In experiments on Fe0.5Cu0.5Cr2S4 (alloy, Fd-3m), the electronic permittivity is 15.5 (infrared reflectivity fit with Drude). We ran DFT-HSE06 on spinel CuFeCr$_{4}$S$_{8}$ and found that its electronic dielectric constant is 10.4, its optical index n is 3.23, its birefringence is 0.000, its sub-bandgap reflectance is 0.278 and its electronic polarisability is 44.0 Å³ per formula unit.
We ran DFT-r2SCAN on tetragonal Y$_{5}$MgAg$_{4}$ in P4/mmm, tetragonal and found that its interband contribution to ε$_{2}$ at 0.5 eV is 69, its interband contribution to ε$_{2}$ at 0.75 eV is 51, its interband contribution to ε$_{2}$ at 1 eV is 24, its interband contribution to ε$_{2}$ at 1.25 eV is 13, its interband contribution to ε$_{2}$ at 1.5 eV is 10 and its interband contribution to ε$_{2}$ at 2 eV is 9.2.
When zinc-blende MgSe in F-43m is calculated with HSE06+D3, the atomic volume is 25.2 A^3/atom.
We ran DFT-r2SCAN on tetragonal Ca$_{2}$Pd$_{4}$InAs$_{3}$ in P-4m2, tetragonal and found that its Pd–As nearest-neighbor distance is 2.43 angstrom, its Pd–In nearest-neighbor distance is 2.67 angstrom and its Ca–As nearest-neighbor distance is 3.19 angstrom.